First-principles data

strontium tin sulfide (SrSnS₃) in Pnma, #62
functional: DFT-r2SCAN
isochoric heat capacity (50 K): 33.0 J/(mol K)
isochoric heat capacity (100 K): 73.0 J/(mol K)
isochoric heat capacity (200 K): 106.0 J/(mol K)
isochoric heat capacity (298 K): 115.5 J/(mol K)
isochoric heat capacity (600 K): 122.5 J/(mol K)
isochoric heat capacity (1000 K): 124.0 J/(mol K)

lanthanum tetraphosphate (La2P4O13) in C2/c, #15
functional: DFT-r2SCAN
isochoric heat capacity (50 K): 59 J/(mol K)
isochoric heat capacity (100 K): 137 J/(mol K)
isochoric heat capacity (200 K): 241 J/(mol K)
isochoric heat capacity (298 K): 308 J/(mol K)
isochoric heat capacity (600 K): 405 J/(mol K)
isochoric heat capacity (1000 K): 445 J/(mol K)

monazite lanthanum(III) phosphate (LaPO4)
functional: DFT-r2SCAN
isochoric heat capacity (50 K): 17.4 J/(mol K)
isochoric heat capacity (100 K): 46.8 J/(mol K)
isochoric heat capacity (200 K): 81.0 J/(mol K)
isochoric heat capacity (298 K): 101.4 J/(mol K)
isochoric heat capacity (600 K): 130.8 J/(mol K)
isochoric heat capacity (1000 K): 142.2 J/(mol K)
measured: heat capacity 101.55 J/(mol K) (298 K)

beta-pentalithium aluminate (Li5AlO4)
functional: DFT-r2SCAN
isochoric heat capacity (50 K): 7 J/(mol K)
isochoric heat capacity (100 K): 41 J/(mol K)
isochoric heat capacity (200 K): 121 J/(mol K)
isochoric heat capacity (298 K): 171 J/(mol K)
isochoric heat capacity (600 K): 225 J/(mol K)
isochoric heat capacity (1000 K): 240 J/(mol K)

dysprosium platinum arsenide (DyPtAs) in P6₃/mmc, #194
functional: DFT-r2SCAN
isochoric heat capacity (50 K): 36.0 J/(mol K)
isochoric heat capacity (100 K): 57.6 J/(mol K)
isochoric heat capacity (200 K): 69.3 J/(mol K)
isochoric heat capacity (298 K): 72.3 J/(mol K)
isochoric heat capacity (600 K): 74.1 J/(mol K)
isochoric heat capacity (1000 K): 74.7 J/(mol K)

anticotunnite dilithium oxide (Li2O)
functional: DFT-r2SCAN
isochoric heat capacity (50 K): 2.4 J/(mol K)
isochoric heat capacity (100 K): 13.5 J/(mol K)
isochoric heat capacity (200 K): 38.1 J/(mol K)
isochoric heat capacity (298 K): 52.8 J/(mol K)
isochoric heat capacity (600 K): 68.1 J/(mol K)
isochoric heat capacity (1000 K): 72.3 J/(mol K)
measured: Li2O (Fm-3m): heat capacity 54.09 J/(mol K) (298.15 K, evaluated compilation)

LiYbF4 in I41/a
functional: DFT-r2SCAN
isochoric heat capacity (50 K): 19.2 J/(mol K)
isochoric heat capacity (100 K): 54.0 J/(mol K)
isochoric heat capacity (200 K): 103.8 J/(mol K)
isochoric heat capacity (298 K): 125.4 J/(mol K)
isochoric heat capacity (600 K): 142.8 J/(mol K)
isochoric heat capacity (1000 K): 147.0 J/(mol K)

barium praseodymium manganese sulfide (BaPr₂MnS₅) in I4/mcm, #140
functional: DFT-r2SCAN
isochoric heat capacity (50 K): 75.6 J/(mol K)
isochoric heat capacity (100 K): 144.9 J/(mol K)
isochoric heat capacity (200 K): 194.4 J/(mol K)
isochoric heat capacity (298 K): 209.7 J/(mol K)
isochoric heat capacity (600 K): 220.5 J/(mol K)
isochoric heat capacity (1000 K): 223.2 J/(mol K)

MnGaNbO6 in P42nm
functional: r²SCAN+U
isochoric heat capacity (50 K): 14.4 J/(mol K)
isochoric heat capacity (100 K): 54.0 J/(mol K)
isochoric heat capacity (200 K): 124.2 J/(mol K)
isochoric heat capacity (298 K): 163.8 J/(mol K)
isochoric heat capacity (600 K): 205.2 J/(mol K)
isochoric heat capacity (1000 K): 216.9 J/(mol K)

Ba1 O9 Si3 Sr2 in P1̄, #2
functional: DFT-r2SCAN
isochoric heat capacity (50 K): 54 J/(mol K)
isochoric heat capacity (100 K): 122 J/(mol K)
isochoric heat capacity (200 K): 208 J/(mol K)
isochoric heat capacity (298 K): 261 J/(mol K)
isochoric heat capacity (600 K): 332 J/(mol K)
isochoric heat capacity (1000 K): 357 J/(mol K)

B2 Ba1 Mn1 O6 in R3̄, #148
functional: r²SCAN+U
isochoric heat capacity (50 K): 26 J/(mol K)
isochoric heat capacity (100 K): 63 J/(mol K)
isochoric heat capacity (200 K): 121 J/(mol K)
isochoric heat capacity (298 K): 158 J/(mol K)
isochoric heat capacity (600 K): 212 J/(mol K)
isochoric heat capacity (1000 K): 234 J/(mol K)

barium manganese tin oxide (Ba₄MnSn₃O₁₂) in Im3̄m, #229
functional: r²SCAN+U
isochoric heat capacity (50 K): 72 J/(mol K)
isochoric heat capacity (100 K): 198 J/(mol K)
isochoric heat capacity (200 K): 346 J/(mol K)
isochoric heat capacity (298 K): 412 J/(mol K)
isochoric heat capacity (600 K): 472 J/(mol K)
isochoric heat capacity (1000 K): 488 J/(mol K)

MnTeO3 in Pnma
functional: r²SCAN+U
isochoric heat capacity (50 K): 20.0 J/(mol K)
isochoric heat capacity (100 K): 50.0 J/(mol K)
isochoric heat capacity (200 K): 85.0 J/(mol K)
isochoric heat capacity (298 K): 101.5 J/(mol K)
isochoric heat capacity (600 K): 117.5 J/(mol K)
isochoric heat capacity (1000 K): 122.0 J/(mol K)

K2 O12 P4 Sr1 in I4̄, #82
functional: DFT-r2SCAN
isochoric heat capacity (50 K): 70 J/(mol K)
isochoric heat capacity (100 K): 154 J/(mol K)
isochoric heat capacity (200 K): 253 J/(mol K)
isochoric heat capacity (298 K): 315 J/(mol K)
isochoric heat capacity (600 K): 408 J/(mol K)
isochoric heat capacity (1000 K): 446 J/(mol K)

praseodymium platinum boride (PrPt₃B) in P4mm, #99
functional: DFT-r2SCAN
isochoric heat capacity (50 K): 47.5 J/(mol K)
isochoric heat capacity (100 K): 82.5 J/(mol K)
isochoric heat capacity (200 K): 105.5 J/(mol K)
isochoric heat capacity (298 K): 114.0 J/(mol K)
isochoric heat capacity (600 K): 121.5 J/(mol K)
isochoric heat capacity (1000 K): 123.5 J/(mol K)

silver scandium vanadium oxide (AgScV₂O₇) in C2, #5
functional: DFT-r2SCAN
isochoric heat capacity (50 K): 47 J/(mol K)
isochoric heat capacity (100 K): 100 J/(mol K)
isochoric heat capacity (200 K): 169 J/(mol K)
isochoric heat capacity (298 K): 206 J/(mol K)
isochoric heat capacity (600 K): 251 J/(mol K)
isochoric heat capacity (1000 K): 265 J/(mol K)